Calculated properties

FeCo₈ (I4/mmm), -1% uniaxial strain along [100] / PBEsol+DMFT / largest long-lived d-shell local moment in the paramagnetic state: 1.655 Bohr magnetons / largest instantaneous d-shell moment m_inst: 2.327 Bohr magnetons / m*/m_band: 2.253
Tl₃La₂UTe₆ (C2/m) / r²SCAN+rVV10 / shortest U–Te distance: 3.17 Å / shortest La–Te distance: 3.22 Å / shortest Tl–Te distance: 3.45 Å
Rb₂CdTiS₄ (Pmmn) / r²SCAN+rVV10 / electron effective mass me* along the b direction: 0.68 mₑ / me* along a: 1.2 mₑ / c-axis electron effective mass: 13 mₑ
BaCoPuO₅ (C2/c) / r²SCAN+U / energy above the convex hull: 94 meV/atom / volumetric mass density: 6.70 g/cm³ / ΔHf (incl. SOC): -2.634 eV/atom
Sr₂Ag₄In₅ (Immm) / r²SCAN / real permittivity ε′ at 633 nm: -12 / ε2 at 633 nm: 20
wolframite-type magnesium tungstate (P2/c), O vacancy diffusion, ion charge: -2, path: the easiest / r²SCAN on a learned potential's paths / barrier height for migration: 1.26 eV
ordered GeTe₀.₅Se₀.₅ (R3̄m) / r²SCAN+rVV10 / volume: 24.0 A^3/atom
KNd(SO₄)₂ (P1̄) / r²SCAN / wavenumber of the highest-lying longitudinal polar phonon: 1260 1/cm
Y₂Si₃ (Imm2) / r²SCAN / ε2 at 3 eV excluding the intraband (Drude) term: 15 / ε2 at 5 eV excluding the intraband (Drude) term: 10
R3̄m CaCN₂(011̄2)/F4̄3m ZnSe(100) / r²SCAN+rVV10 with HSE06 band edges / VBM of CaCN₂ relative to ZnSe: -1.09 eV / CBM of CaCN₂ relative to ZnSe: 1.42 eV
BaCe2NiS5 (I4/mcm) / r²SCAN / maximum spin moment within an atomic sphere: 1.23 Bohr magnetons / E(best non-AM order) − E(best AM order): -20 meV per magnetic atom
ScRuAl4 (Pmma) / r²SCAN / real permittivity ε′ at 633 nm: -2.4 / ε2 at 633 nm: 23
tellurium dioxide (P1̄), at 300 K / r²SCAN+rVV10 / median phonon mean free path for heat conduction: 25 nm / median vg (heat carriers): 2.1 km s⁻¹ / median lifetime of the phonons responsible for heat conduction: 10 ps
BiSeI (P21/m), -0.5% biaxial strain in the (100) plane / r²SCAN+D3(BJ) / volume: 35.9 A^3/atom [expt.: unstrained BiSeI (Pnma): volume = 32.34 Å³/atom (293 K, diffraction)]
AuSb2As (Pmm2) / r²SCAN / CIELAB lightness L*: 91 / a*: -2 / CIE b*: 0.00 / C* value in CIELAB color space: 2
Sr₂ZnPdO₅ (Cmc2₁), point defect Oᵢ, in equilibrium with the phases into which the crystal would decompose / r²SCAN with HSE06 band edges (remark: further charges may be stable) / defect formation energy at the valence band maximum (q = 0): 1.18 eV
Y₄InTe₂ (Cmcm) / r²SCAN+rVV10 / plasma frequency ωp: 2.02 eV / root-mean-square Fermi velocity: 2.88 ×10⁵ m/s / λ × ρ0: 36.7 ×10⁻¹⁶ Ω m² / ħω_p,min: 1.45 eV / ωp,max: 2.46 eV / resistivity scaling figure of merit ρλ for the best axis: 25.9 ×10⁻¹⁶ Ω m²
ZrCuZn₅ (P4/mmm) / r²SCAN / average QTAIM charge of Zr: 1.37 e / average QTAIM charge of Cu: -0.47 e / average QTAIM charge of Zn: -0.18 e
Ti4ON3 (Pm-3m), dilute Cu solute / r²SCAN (remark: it replaces Ti) / enthalpy of solution at saturation: 2.65 eV / ΔV on adding the solute: 0.3 Å³ per solute atom
CuHg₂InS₄ (Pmn2₁) / HSE06 with spin–orbit coupling / undoped Seebeck coefficient α at 600 K (scattering rate ∝ DOS): -581 μV/K / undoped Seebeck coefficient α at 900 K (scattering rate ∝ DOS): -372 μV/K
lead selenide (Cm) / r²SCAN+rVV10 / energy above the convex hull: 77 meV/atom / energy of cohesion: 3.49 eV/atom / volumetric mass density: 8.00 g/cm³ / ΔHf (incl. SOC): -0.505 eV/atom [expt.: PbSe (Fm-3m): cohesive energy = 523 kJ/mol (heats of formation), formation enthalpy = -102.9 kJ/mol (298 K); PbSe (cubic, Fm-3m): density = 8.15 g/cm³]
MgPbSn2Te4 (P2/m) / GW (G₀W₀@HSE06) / calculated bandgap: 0.26 eV
CaY₄Si₃O₁₃ (P6₃) / r²SCAN / per-atom electron population of the occupied Y(4d) states: 1.1 / band center ε_4d − E_VBM of occupied Y states: -2.88 eV / per-atom electron population of the occupied Si(3p) states: 0.9 / band center ε_3p − E_VBM of occupied Si states: -4.25 eV / per-atom electron population of the occupied O(2p) states: 5.1 / band center ε_2p − E_VBM of occupied O states: -2.52 eV
Fr₂AgScBr₂Cl₄ (I4/mmm) / GGA-PBEsol / calculated bandgap: 2.90 eV
Mg₂Zr₂Zn (I4/mmm) / LDA / E_form: -0.12 eV/atom
Ca₂FePt₃Ge₄ (P4̄m2) / r²SCAN / ρ × λ (worst axis): 57.2 ×10⁻¹⁶ Ω m²
CsSrVO₄ (P2₁/m) / r²SCAN / energy spacing of the two uppermost valence bands: 0.00 eV
CaCuGe3 (I4mm) / r²SCAN / magnitude of the Cu quadrupole coupling constant: 9.53 MHz / highest Cu NQR frequency: 4.77 MHz
MoPd2Au (R3m) / r²SCAN / shortest Mo–Pd distance: 2.69 Å / minimum Au–Au interatomic distance: 2.82 Å
SrV₂O₅ (Pmmn), gap: HSE06, wavelength: 589, thickness: 500 / r²SCAN+U with independent particles and HSE06's gap / difference in optical absorption threshold between polarizations: 0.46 eV / absorption coefficient at 589 nm: 0.00 per μm / theoretical maximum solar cell efficiency for a film 500 nm thick: 1.9 % / ion-clamped dielectric constant within the independent-particle approximation (IPA): 3.91 / Abbe number Vd: 24.2
Ba₃MgRu₂O₉ (P3̄m1) / r²SCAN with spin–orbit coupling / MCA constant: 0.15 MJ/m³ / magnetocrystalline anisotropy (MCA): 0.090 meV per magnetic atom
Y₄Ti₃SnO₁₄ (R3̄m) / r²SCAN / calculated Kane parameter Ep for the transition across the lowest direct bandgap: 1.47 eV